First-principles data

cristobalite-type BAsO$_4$, -1.2% equibiaxial strain in (110) / HSE06 / theoretical band gap: 6.85 eV
Sr$_3$In$_9$Sn$_2$ [Immm] / r²SCAN / theoretical band gap: 0.00 eV
Mg$_{27}$Cd$_8$SnTe$_{36}$ [P-4m2] / HSEsol / theoretical band gap: 1.58 eV
Tl$_3$Bi$_2$Cl$_9$ [P321] / r²SCAN+rVV10 / theoretical band gap: 3.46 eV
Ba2LaCu4O8 [Cmmm] / HSE06 / theoretical band gap: 0.00 eV
Ag(VO)$_2$(PO$_4$)$_2$ [P2$_1$/c] / HSE06 / theoretical band gap: 2.06 eV
zero-dimensional perovskite Cs$_4$PbBr$_6$ / rev-vdW-DF2 / theoretical band gap: 3.78 eV [expt.: optical gap = 3.6 eV (powder, 295 K, diffuse reflectance)]
Fr$_2$CmO$_3$ [Cmc2$_1$] / HSE06 / theoretical band gap: 0.83 eV
NpHO [R-3m] / HSE06 / theoretical band gap: 1.86 eV
Sr10Ca2Ga4Al10O32Te [I-4] / HSE06 / theoretical band gap: 2.32 eV
Y$_2$S [P4/nmm] / HSE06 / theoretical band gap: 0.00 eV
LiBaAs [P-6m2] / LDA (VWN)+SOC / theoretical band gap: 0.48 eV
Ba$_2$CaSe$_3$ [P-3m1] / HSE06 / theoretical band gap: 2.77 eV
Ba$_5$IrAg [C2/c] / r²SCAN / theoretical band gap: 0.00 eV
cubic Mg$_2$Ge / GW (G₀W₀@r²SCAN) / theoretical band gap: 0.76 eV [expt.: band gap = 0.57 eV (0 K, indirect)]
Cs2KSbF6 [Fm-3m] / HSE06 / theoretical band gap: 5.36 eV
ZrPt$_4$Sn [F-43m], lattice fixed to that of ZrNi$_4$Sn / HSE06 / theoretical band gap: 0.00 eV
Ni3TiSn2(PO4)6 [R3] / HSE06 / theoretical band gap: 3.54 eV
La$_2$AgAs [Cmcm] / r²SCAN / theoretical band gap: 0.00 eV
Cu$_3$Ti$_2$Nb$_2$O$_{12}$ [C2/m] / HSE06 / theoretical band gap: 3.01 eV
LaPt4Ag [P-6m2] / HSE06 / theoretical band gap: 0.00 eV
LiNbCoAl [F-43m] / LAK / theoretical band gap: 0.82 eV
Sr3Te2O9 [P63/mmc] / G0W0 with spin-orbit coupling / theoretical band gap: 5.26 eV
Ge$_2$MoS$_7$ [P2] / r²SCAN+rVV10 / theoretical band gap: 1.63 eV
SrAu$_3$Pb [P4/nmm], lattice fixed to that of SrAu$_3$Ge / PBEsol / theoretical band gap: 0.00 eV
LiSr$_2$RuO$_6$ [P2$_1$/c] / HSE06 / theoretical band gap: 0.80 eV
Sr2Pd6Ge [C2/m] / HSE06 / theoretical band gap: 0.00 eV
GeIrF$_6$ [P3] / MS-B86bl / theoretical band gap: 0.00 eV
Ta$_4$CN [P-3m1] / PBEsol / theoretical band gap: 0.00 eV
YbSbO4 [I41/amd] / HSE06 (remark: 4f levels left out) / theoretical band gap: 4.18 eV
Ti2TaPd3Ge3 [Amm2] / r²SCAN+SOC / theoretical band gap: 0.00 eV
wurtz-kesterite Li$_2$ZnSnSe$_4$, r²SCAN-relaxed geometry / QSGW / theoretical band gap: 3.63 eV [expt.: band gap = 2.0 eV (powder, diffuse reflectance)]